TiAuZn (space group P63/mmc, hexagonal) by DFT-r2SCAN -> Drude plasma frequency 2.68 eV, square root of the mean-square Fermi velocity 3.01 ×10⁵ m/s, resistivity–mean free path product (ρλ) 22.3 ×10⁻¹⁶ Ω m², min. plasma freq. 2.66 eV, ωp,max 2.69 eV, ρλ along the most favorable axis 21.5 ×10⁻¹⁶ Ω m²
Li2CaSiO4 (space group I-42m, tetragonal), positive charge carriers (holes) by r2SCAN with spin–orbit coupling -> thermopower S with 1e+18 carriers/cm³ at 900 K 848 uV/K, thermopower S with 1e+19 carriers/cm³ at 900 K 649 uV/K, thermopower S with 1e+20 carriers/cm³ at 900 K 452 uV/K, thermopower S with 1e+21 carriers/cm³ at 900 K 263 uV/K
LiMg2InSe4 (space group Pmn21, orthorhombic), manganese on the magnesium site by r2SCAN+rVV10 with HSE06 band edges -> zero-phonon line energy E_ZPL for capture of an electron by the defect with charge +1 2.76 eV, relaxation energy for electron capture in charge state +1 0.34 eV, average vibrational quantum for electron capture by a centre of charge +1 27 meV, luminescence band maximum for radiative capture of an electron by the defect with charge +1 2.42 eV
Hf2VS2Se4 (space group P3m1) by r2SCAN+rVV10 (remark: doubtful: it includes the strain energy of another functional's geometry) -> formation enthalpy -1.36 eV per atom
Ba2Bi2Se5 (space group P-3m1, trigonal) by r2SCAN+rVV10 shifted to the HSE06 gap -> refractive index in the long-wavelength limit 3.09, electronic contribution to the dielectric constant 9.54, refractive index at a wavelength of 589 nm 3.87, birefringence in the long-wavelength limit 0.240, birefringence at 589 nm 0.662, lowest photon energy with direct absorption coefficient α_dir ≥ 1 μm⁻¹ 1.71 eV
Mo2VRh (space group P4/mmm, tetragonal) by DFT-HSE06 (remark: doubtful: it includes the strain energy of another functional's geometry) -> formation enthalpy -0.01 eV per atom
Sc2TiZn6 (space group P6/mmm, hexagonal) by DFT-r2SCAN -> magnetic moment on the scandium atom 0.06 Bohr magnetons, magnetic moment on the titanium atom 0.81 Bohr magnetons
TaRhCu4 (space group F-43m, cubic) by SCAN+rVV10 -> formation enthalpy -0.15 eV per atom
BaCuCrTe3 (space group P21/m, monoclinic) by r2SCAN+rVV10 -> rms vibrational amplitude of Cr in the a direction at 298 K 0.098 angstrom, rms displacement of Cr along the b axis at 298 K 0.086 angstrom, u_rms of Cr along c at 298 K 0.099 angstrom, rms vibrational amplitude of Te in the a direction at 298 K 0.109 angstrom, rms displacement of Te along the b axis at 298 K 0.095 angstrom, u_rms of Te along c at 298 K 0.101 angstrom
tetragonal TaBO4(110) on cubic GaN(110) by r2SCAN+rVV10 -> work of separation per unit area 1.98 J/m², closest atomic contact across the interface 1.88 angstrom, interface dipole barrier 0.999 eV
Y4GeO8 (space group Pnma, orthorhombic), oxygen vacancy defect, 4c position, (x, y, z) = (0.12, 0.25, 0.78), growth chemical potentials minimizing the defect's E_form by r2SCAN with HSE06 band edges (remark: further charges may be stable) -> formation energy in the +2 charge state with the Fermi level at the valence band maximum -3.25 eV, formation energy in the +1 charge state with the Fermi level at the valence band maximum -0.07 eV, formation energy in the 0 charge state with the Fermi level at the valence band maximum 3.95 eV
L12 ScAl3 (space group Pm-3m) by PET-MAD, Reuss's bound at 300 K, on a structure that the potential relaxed and DFT didn't -> incompressibility 78 GPa [observed: bulk modulus 91.5 GPa (L12 ordered cubic, 298 K)]
Ta3Nb4Co6 (space group R-3m) by DFT-r2SCAN -> smallest cobalt–cobalt separation d_min 2.42 angstrom, minimum tantalum–cobalt bond distance d_min 2.53 angstrom, smallest niobium–niobium separation d_min 2.57 angstrom
calcite CaCO3 (space group R-3c), C 1s core level, reference: graphite, in space group 194 by DFT-r2SCAN -> core-level binding energy referenced to the VBM 287.81 eV, shift in binding energy 3.41 eV, initial-state core-level shift 1.34 eV, core-hole screening contribution to the binding energy shift 2.06 eV
Y2(CN2)3 (space group C2/m), holes by r2SCAN with spin–orbit coupling -> thermopower S with 1e+18 carriers/cm³ at 900 K 762 uV/K, thermopower S with 1e+19 carriers/cm³ at 900 K 564 uV/K, thermopower S with 1e+20 carriers/cm³ at 900 K 366 uV/K, thermopower S with 1e+21 carriers/cm³ at 900 K 177 uV/K
Sc2PtAu (space group Pmc21, orthorhombic) by DFT-r2SCAN -> perceptual lightness L* 75, CIELAB a* (+ red, − green) -1, CIE b* 5, metric chroma C*ab 5